First-principles data

At the r2SCAN level, Yb2AmTaO6 (space group P21/c) shows a mean atomic volume of 13.7 Å^3/atom.

According to LDA, Mg2C3 (space group C2/m) has a mean atomic volume of 10.4 Å^3/atom.

At the r²SCAN+rVV10 level, Cs6ZnCl8 (space group R-3) shows a mean atomic volume of 34.8 Å^3/atom.

According to PET-OMAD-S (machine-learned potential), La6MoS12 (space group R-3) has a mean atomic volume of 25.4 Å^3/atom.

At the r2SCAN level, Pu2C3-type Th2C3 shows a mean atomic volume of 15.7 Å^3/atom.

At the SG4 level, In4PAsN2 (space group P-42m) shows a mean atomic volume of 20.5 Å^3/atom.

According to r2SCAN, SrHfS3 (space group R-3) has a mean atomic volume of 25.4 Å^3/atom.

At the PET-OMat-S (machine-learned potential) level, CePt4In (space group F-43m) (-1% biaxial strain in the (001) plane) shows a mean atomic volume of 18.7 Å^3/atom.

According to r2SCAN, CoRhZnGa (space group F-43m) has a mean atomic volume of 12.8 Å^3/atom.

According to r2SCAN, Bi3AuO6 (space group P2/m) has a mean atomic volume of 15.5 Å^3/atom.

According to r²SCAN+rVV10, As2S2Se (space group R3m) has a mean atomic volume of 21.2 Å^3/atom.

According to r2SCAN, Sm5Ga3 (space group P4/ncc) has a mean atomic volume of 27.1 Å^3/atom. As measured, it has a volume of 26.99 Å³/atom (293 K, diffraction).